Computed values

compound & space group & system & method & remark & result & experiment \\
\hline
half-Heusler SnAuSc & - & -1% [001] uniaxial strain & DFT (r2SCAN) & - & volume 22 Å³ per atom & unstrained SnAuSc (F-43m): volume = 22.04 Å³/atom (diffraction) \\
LaAgSi & Immm & - & DFT (r2SCAN) & - & field gradient Vzz (La) 2.58 ×10²¹ V/m²; field gradient's asymmetry (La) 0.57; quadrupole coupling size (La) 12.8 MHz; highest NQR line (La) 2.66 MHz; field gradient Vzz (Ag) 19.0 ×10²¹ V/m²; field gradient's asymmetry (Ag) 0.12 & - \\
AgBC$_{4}$N$_{4}$ & P$\bar{4}$3m & +1.5% [111] uniaxial strain & PET-MAD-S 1.6+D3(BJ) (machine-learned potential) & - & volume 19 Å³ per atom & - \\
CrBa$_{2}$N$_{3}$ & Cmce & - & DFT (r2SCAN) & - & mean Bader basin volume (Ba) 24.8 Å³; mean Bader basin volume (Cr) 8.2 Å³; mean Bader basin volume (N) 16.7 Å³ & - \\
TaRuRh2 & P4/mmm & - & DFT (r2SCAN) & - & bulk modulus 291 GPa & - \\
TaNp$_{3}$Na$_{4}$N$_{8}$ & R$\bar{3}$m & - & DFT (r2SCAN) & - & states at the Fermi level per eV per atom of its element (Np 6d) 0.063; states at the Fermi level per eV per atom of its element (Np 5f) 0.48; states at the Fermi level per eV per atom of its element (Ta 5d) 0.087; states at the Fermi level per eV per atom of its element (N 2p) 0.036 & - \\
KB$_{6}$ & Pm$\bar{3}$m & - & DFT (r2SCAN) & - & daylight through a 10 nm film 96 %; mean interband ε2 from 800 to 2500 nm 7.7 & - \\
Zn$_{6}$PdMg$_{2}$ & C2/m & - & DFT (r2SCAN) & - & nearest neighbours (Zn–Zn) 2.52 Å; nearest neighbours (Pd–Zn) 2.57 Å; nearest neighbours (Mg–Pd) 2.93 Å & - \\
Ca$_{2}$Rb$_{3}$Br$_{3}$Cl$_{4}$ & Immm & - & r2SCAN+rVV10 & - & field gradient Vzz (Ca) 1.10 ×10²¹ V/m²; field gradient's asymmetry (Ca) 0.33; quadrupole coupling size (Ca) 1.08 MHz; highest NQR line (Ca) 0.229 MHz & - \\
SrCrO$_{5}$As & C2/c & - & r2SCAN+U & - & energy above hull 63 meV/atom; density 4.84 g/cm³ & - \\
La$_{2}$SiO$_{5}$ & C2/c & zirconium atom occupying a lanthanum lattice site (ZrLa), 8f lattice site located at 0.15, 0.12, 0.83 & hybrid DFT (HSE06) & - & transition level above valence band (+1/0) 5.40 eV; transition level below conduction band (+1/0) 0.89 eV & - \\
Ga$_{2}$HgO$_{4}$ & Fd$\bar{3}$m & - & hybrid DFT (HSE06) & - & computed least direct gap 2.20 eV; computed band gap with spin-orbit coupling 2.12 eV; computed least direct gap with spin-orbit coupling 2.12 eV & - \\
CuNiCo$_{2}$ & P4mm & - & DFT (r2SCAN) & - & permittivity at 633 nm (ε1) -13; permittivity at 633 nm (ε2) 16 & - \\
TiFe$_{3}$Bi$_{3}$PbO$_{12}$ & P1 & neutral missing oxygen atom (VO) (site 6 of 12), 40-atom supercell, elemental reference states & vdW-DF-cx & not the ground state; doubtful: it includes the strain energy of another functional's geometry & formation energy 3.4 eV & - \\
C12H16Br2O2 & P-1 & - & r2SCAN+rVV10 & - & mean Bader basin volume (C) 7.6 Å³; mean Bader basin volume (H) 6.3 Å³; mean Bader basin volume (O) 17.9 Å³; mean Bader basin volume (Br) 35.1 Å³ & - \\
AgCuFr$_{2}$O$_{4}$ & Amm2 & - & PBEsol+U & doubtful & mean electronic relative permittivity 4.217; long-wavelength refractive index (mean over directions) 2.054 & - \\